formula	space group	case	method	remark	V/N [Å³ per atom]	measured
MnCo5Ge3	P63/mcm	-	r²SCAN	-	11.8	-
SeS	P1	-1.5% (010) biaxial strain	rVV10	doubtful: it relaxed to a cell whose proportions differ from the given one's by over 8%	25.1	-
Ba2PdAu3Al4	P-4m2	-	r²SCAN	-	22.4	-
Pb2ScBiSn2O9	Cmmm	-	r²SCAN	-	13.6	-
Zr3Zn3Al	Imm2	-	r²SCAN	-	18.3	-
MgIn2GeO6	R3	-	r²SCAN	-	11.0	-
As2Se3	Pnma	-	r2SCAN+D4	-	25.2	As2Se3 (P21/c): volume = 25.62 Å³/atom (diffraction)
TiTa2O7	P-1	-	r2SCAN+rVV10	-	11.4	-
NbWO4	P21	-	r²SCAN	-	11.4	-
HfNbMo2	P4/mmm	-	HSE	-	17.2	-
Ta2AlCo5	C222	+1.2% uniaxial deformation along [100]	r²SCAN	-	12.7	-
CSe	Pnma	-	HSE06+D3	-	32.9	-
NaAu3HfTe4	P-43m	-	r2SCAN+rVV10	-	30.4	-
Sc2GeS	R-3m	-	GGA-PBEsol	-	18.6	-
zinc blende HgTe	-	-	GGA-PBEsol	-	34.5	volume = 33.50 Å³/atom (diffraction)
La2Mn3Cu9As7	P-6	-	r²SCAN	-	16.3	volume = 16.37 Å³/atom (173 K, diffraction)
1T-TaSe2	P-3m1	+1% uniaxial strain along [1-100]	r2SCAN+rVV10	-	22.2	unstrained TaSe2 (P63/mmc): volume = 21.67 Å³/atom (diffraction)
Al3GaAs2Sb2	C2	-	GGA-PBEsol	-	25.7	-
MoPd7	I4/mmm	-1.5% (100) biaxial strain	HSE	-	14.6	-
Na2MgSnSe4	I-4	-	AM05	-	30.0	-
CsTcF6	Fm-3m	-	SevenNet-0 (machine-learned potential)	-	29.8	-
Ag2Ga	Cmcm	-	GGA-PBEsol	-	16.4	-
Ti3Co2Si3	Cmcm	+1.2% uniaxial deformation along [010]	GGA-PBEsol	-	13.3	-
As2Te1.5Se1.5	C2/m	random mixed crystal	r2SCAN+rVV10	-	27.0	-
VMo2Si3C6	P3m1	+1% uniaxial strain along [1-100]	r²SCAN	-	11.3	-
YSc2InN4	Pmmm	+2.25% (010) biaxial strain	GGA-PBEsol	-	12.7	-
Sr2FeAuS4	Pmc21	-	r²SCAN	-	26.0	-
Ca2RhB	C2/m	-	r2SCAN+rVV10	-	23.3	-
AlGe5Bi2	P63/mmc	-	r2SCAN+rVV10	-	27.6	-
CaCo2Si2	I4/mmm	-	r²SCAN	-	14.7	-
Zr3Cu2Si4	C2/m	-	r²SCAN	-	15.8	-
Sc3HfRh4	R-3m	-	r²SCAN	-	16.8	-